compound & space group & case & functional & remark & result & measured \\
\hline
Bi2FePdSr & F222 & - & DFT (PBEsol) & - & density 8.917 g/cm^3; average nearest-neighbor distance 2.860 Å; cell length a 6.478 Å; lattice constant b 6.488 Å; length of lattice vector c 11.84 Å; average Bi-site bond length (4 nearest neighbors) 2.674 Å & - \\
CdS & R3m & - & r2SCAN+rVV10 & - & shear modulus G 16.0 GPa; E 44.2 GPa; Poisson's coefficient ν 0.38; density 4.79 g/cm^3; bulk modulus under hydrostatic loading 63.0 GPa; A^U 0.35 & CdS (P63mc): Young's modulus = 41 GPa (polycrystal, 298 K), Poisson's ratio = 0.364 (isotropic average of measured elastic constants), density = 4.87 g/cm³; CdS (hexagonal, P63mc): shear modulus = 15 GPa (polycrystal, 293 K), bulk modulus = 59 GPa (293 K, polycrystal average from single-crystal data) \\
RhIrZn2 & Fm-3m & - & DFT (r2SCAN) & - & volume-specific absorption cross-section σ_abs/V of a small sphere in H₂O (400–700 nm) 21 μm²/μm³; volume-specific absorption cross-section σ_abs/V of a small sphere in H₂O (700–1350 nm) 5.9 μm²/μm³ & - \\
BiISr2 & R-3m & - & MN12-L & - & theoretical Eg 0.84 eV & - \\
Rh4Al & I4/m & - & vdW-DF-cx & doubtful: it includes the strain energy of another functional's geometry & formation enthalpy -0.37 eV/atom & - \\
AuS4Ta2 & Imm2 & - & DFT (r2SCAN) & - & average QTAIM atomic volume of Au 30.5 Å3; average QTAIM atomic volume of Ta 13.0 Å3; average QTAIM atomic volume of S 22.8 Å3 & - \\
Sr5Bi2O2 & P4/mmm & - & hybrid DFT (HSE06) & - & theoretical Eg 1.19 eV & - \\
Th8Co3IrSe4 & R-3m & - & r2SCAN+rVV10 & - & N(EF) with SOC 0.86 per eV per atom & - \\
Sn/ZnTe(110) Schottky junction & - & - & r2SCAN with HSE06 band edges & this method failed a lab check: a barrier's change between two contacts on one III–V crystal; this method failed a lab check: a barrier's change between two nitrides or other such compounds on Si or Ge & n-type barrier height 1.13 eV; p-type barrier height 0.83 eV & - \\
AlGa2Te3 & C2/m & - & r2SCAN+rVV10 & - & incompressibility 23 GPa & - \\
RbCaCoCl5 & C2/c & - & hybrid DFT (HSE06) & - & largest absolute integrated magnetization in any Co atomic sphere 2.62 μ_B & - \\
amorphous Al2O3 & - & Br on O's site, mean over sites & DFT (r2SCAN) & the same calculation in HSE06 failed its lab check; a learned potential made the glass & transition level ε(1+/0) measured from the VBM 4.17 eV; transition level ε(0/1-) measured from the VBM 3.78 eV; transition level ε(1+/1-) measured from the VBM 3.97 eV & - \\
Ba2CuPuO6 & I4/m & - & DFT (r2SCAN) & - & abs(m_spin) on Cu (SOC) 0.60 μ_B; abs(m_spin) on Pu (SOC) 0.19 μ_B & - \\
Cl2Hg2O2Sr & P2_1/c & - & DFT (r2SCAN) & - & single-crystal elastic constant C46 0.9 GPa & - \\
Pb2CdSe2Te & P-3m1 & (11-20) surface, 8.6 Å film & WC & - & VBM depth below vacuum 4.86 eV & - \\
GeI2 & P63mc & sheet, 4 layers & r2SCAN+rVV10 & - & theoretical direct band gap 2.302 eV & bulk GeI2 (P-3m1): band gap = 2.59 eV (optical measurement) \\
Li3NdPm2Te6 & C2/m & - & r2SCAN+rVV10 & 4f levels left out & distance to the convex hull 0.0 meV atom⁻¹; density 5.66 g/cm^3; ΔEf with SOC -1.516 eV/atom & - \\
Cs3RbF4 & I4/mmm & - & DFT (r2SCAN) & - & energy separation between the two highest valence bands 0.00 eV & - \\
Dy2B4O9 & P-1 & - & DFT (r2SCAN) & - & density 6.21 g/cm^3; formation energy ΔEcp relative to the most competing phases 17 meV atom⁻¹ & - \\
Cu7Ag & Cmmm & (201) surface, ending in Cu7Ag over Cu7Ag & DFT (r2SCAN) & - & surface formation energy 1.41 J m-2 & - \\
BaNb2O11P2 & R-3c & - & DFT (r2SCAN) & - & lattice thermal conductivity κa at 300 K from r2SCAN BTE calculations 1.70 W/(m·K); b-axis κl at T = 300 K obtained by solving the BTE with the r²SCAN functional 1.70 W/(m·K); κph ∥ c (300 K, BTE, r2SCAN) 1.19 W/(m·K); phonon mean free path at 50% cumulative lattice thermal conductivity at 300 K (BTE, r2SCAN) 3.8 nm; directionally averaged lattice thermal conductivity κl at 300 K for a monoisotopic composition (Peierls–Boltzmann equation, r2SCAN) 1.54 W/(m·K); Γ_4ph/Γ_total of heat-carrying phonons at 300 K (r2SCAN, BTE) 18.2 % & - \\
zinc-blende AsGa & F-43m & N dopant on an As site paired with a Se dopant on an As site (N_As–Se_As) & hybrid DFT (HSE06) & - & pairing energy for EF at the VBM (energy released on pairing) 0.03 eV; pairing energy for EF at midgap (energy released on pairing) 0.03 eV; pairing energy for neutral defects (energy released on pairing) 0.03 eV & - \\
KMg2SbTe & Pnma & light: 638, lifetime: 1, gap: HSE06, bands: semilocal & a photovoltaic cell's simulation (drift-diffusion, with HSE06's gap and AMSET on r2SCAN's bands) & - & optical-to-electrical conversion efficiency under 638 nm laser irradiation 3.5 %; Voc (638 nm laser) 1.22 V; Jsc/Pin (638 nm laser) 49 mA/W; FF (laser, λ = 638 nm) 59 % & - \\
C2H9N4NaO3S & P-1 & - & r2SCAN+rVV10 & - & single-crystal elastic constant C44 16.8 GPa; single-crystal elastic constant C55 4.8 GPa; single-crystal elastic constant C66 7.2 GPa; single-crystal elastic constant C14 -0.7 GPa; single-crystal elastic constant C15 0.0 GPa; single-crystal elastic constant C16 4.3 GPa & - \\
Cs2NiP2S6 & P2_1/c & - & r2SCAN+rVV10 & - & incompressibility 22 GPa & - \\
Al5Fe6Ge & Cmmm & - & SOGGA & - & density of states within about 0.4 eV of the Fermi energy 1.069 states/eV per atom; spin polarisation near the Fermi level -48.50 %; maximum spin magnetic moment on a single atom 0.710 μ_B & - \\
wurtz-kesterite Cu2S4SiZn & - & - & DFT (r2SCAN) & - & theoretical Eg 2.13 eV & Cu2S4SiZn (orthorhombic, wurtzite-derived, Pmn21): band gap = 3.04 eV \\
PtTe contact to 1L-WSSe (Se side down) & - & - & r2SCAN+rVV10 with HSE06 band edges & this method failed a lab check: a barrier's change between two contacts, against spectra & n-type barrier height 1.42 eV; p-type barrier height 0.51 eV & - \\
AgLa3Se7Si & P6_3 & at 300 K & DFT (r2SCAN) & - & κ_lat (a axis) 1.2 W/(m·K); κL,b 1.2 W/(m·K); lattice thermal conductivity κl in the c direction 2.0 W/(m·K) & - \\
B2NiTa & Pnma & - & DFT (r2SCAN) & - & V/N 9.5 Å³ per atom & volume = 9.58 Å³/atom (diffraction) \\
chalcopyrite N2SnZn & - & at 2.5 GPa & SevenNet-l3i5+D3(BJ) (machine-learned potential) & - & lowest optical-branch frequency at the BZ center (negative for an imaginary mode) 134.3 cm⁻¹ & - \\
B2Mo2W & Cmmm & - & DFT (r2SCAN) & - & theoretical Eg 0.00 eV & - \\